{"compound": "CuRu3", "space_group": "No. 187", "method": "r2SCAN", "electrical resistivity at 300 K [uOhm cm]": 10.3}
{"compound": "TiRuAgAl", "space_group": "I-4m2", "method": "PET-OMat-S (machine-learned potential)", "C44 [GPa]": 58.55, "νH": 0.412}
{"compound": "NaNbS2", "space_group": "No. 194", "system": "constrained to the NaNbSe2 lattice", "method": "PBE0@PBE", "computed bandgap energy [eV]": 1.29}
{"compound": "In3Se2Te2", "space_group": "No. 164", "method": "optB86b-vdW", "ΔHf [eV atom⁻¹]": -0.30}
{"compound": "scandium oxide chloride (ScOCl)", "space_group": "No. 166", "system": "temperature: 600, doping: 21", "method": "a relaxation time of 10 fs in r2SCAN with spin-orbit coupling", "maximum n-type power factor at 600 K (τ = 10 fs) [μW/(cm K²)]": 25.1, "power factor S²σ at optimal hole doping at 600 K for a relaxation time of 10 fs [μW/(cm K²)]": 18.4}
{"compound": "C3KMgSb", "space_group": "No. 164", "method": "r2SCAN+rVV10", "ΔHf [eV atom⁻¹]": -0.25}
{"compound": "Li3Pd2Pt", "space_group": "No. 164", "method": "r2SCAN", "atomic volume [Å³ per atom]": 13.7}
{"compound": "BiF4Rb", "space_group": "No. 36", "method": "r2SCAN", "remark": "or more", "electron effective mass in the heaviest direction [m_0]": 50, "maximum eigenvalue of the hole effective-mass tensor [m_0]": 50}
{"compound": "B4Co4Gd", "space_group": "No. 137", "method": "r2SCAN", "shear modulus G [GPa]": 113.2, "Young's modulus [GPa]": 293}
{"compound": "MoW2S9", "space_group": "Cmmm", "method": "PBEsol", "lowest zone-centre optic mode frequency (negative when imaginary) [cm⁻¹]": -134.3}
{"compound": "Cu2MgO4", "space_group": "No. 88", "method": "r2SCAN", "computed bandgap energy [eV]": 0.92}
{"compound": "Li4Ni3Zn3", "space_group": "No. 123", "method": "r2SCAN", "theoretical density [g cm⁻³]": 4.99, "E_coh per atom [eV atom⁻¹]": 2.56, "D(EF) [per eV per atom]": 0.346}
{"compound": "TiMoAs2", "space_group": "Pmc21", "method": "r2SCAN", "ΔHf [eV atom⁻¹]": -0.66}
{"compound": "Ce2O6Ti", "space_group": "No. 68", "method": "r2SCAN", "net spin moment [μB per atom]": 0.00}
{"compound": "CaGa2GeTe", "space_group": "No. 186", "system": "(11-20)-oriented surface, film thickness 8.5 Å", "method": "PBE", "surface energy σ [J/m2]": 0.53}
{"compound": "NdS6Ta3", "space_group": "No. 182", "method": "PBE", "theoretical density [g cm⁻³]": 6.95, "energy above the convex hull of competing phases [meV atom⁻¹]": -69}
{"compound": "hexagonal dilithium peroxide", "space_group": "No. 194", "method": "PBEsol", "lowest zone-centre optic mode frequency (negative when imaginary) [cm⁻¹]": 130.0, "mean phonon thermal conductivity κph at a temperature of 300 K [W m-1 K-1]": 5.796, "phonon thermal conductivity κph in the plane normal to c at 300 K [W m-1 K-1]": 6.251, "c-axis lattice thermal conductivity at 300 K [W m-1 K-1]": 4.885, "mean κ_lat of the monoisotopic crystal at T = 300 K [W m-1 K-1]": 5.845}
{"compound": "Na2NbO6Ta", "space_group": "No. 38", "system": "+2.4% strain along [010], no Poisson relaxation", "method": "HSE06@PBE", "computed minimum vertical band gap [eV]": 4.535}
{"compound": "KTiS2", "space_group": "P-3m1", "method": "WC", "atomic volume [Å³ per atom]": 20.0}
{"compound": "AlGaO3", "space_group": "No. 155", "method": "HSE06", "ΔHf [eV atom⁻¹]": -2.53}
{"compound": "B2NP", "space_group": "No. 115", "method": "HSE06@PBE", "computed minimum vertical band gap [eV]": 1.371}
{"compound": "rubidium hexafluoroplumbate(IV) (Rb2PbF6)", "space_group": "No. 164", "method": "r2SCAN", "static k value": 7.1}
{"compound": "CaMg2Sb2", "space_group": "No. 164", "system": "ε_biax = -0.5% in the (0001) plane", "experiment": "unstrained CaMg2Sb2 (P-3m1): volume 28.51 Å³/atom (diffraction)", "method": "LDA", "atomic volume [Å³ per atom]": 27.0}
{"compound": "CsFeTe2", "space_group": "No. 119", "method": "r2SCAN", "computed minimum direct band gap [eV]": 0.82}